Calculated properties

zinc-blende ZnS (space group F-43m)
functional: r2SCAN, from the elastic constants
longitudinal elastic wave velocity of the polycrystalline aggregate: 5.55 km s⁻¹
S-wave velocity VS of the polycrystalline aggregate: 2.96 km s⁻¹
elastic Debye temperature: 361 K
lab value: longitudinal speed of sound 5.4 km/s (from the elastic moduli and density), transverse speed of sound 2.776 km/s (295 K, Voigt-Reuss-Hill average of measured elastic constants), Debye temperature 339 K (zincblende, calorimetric, low-temperature limit)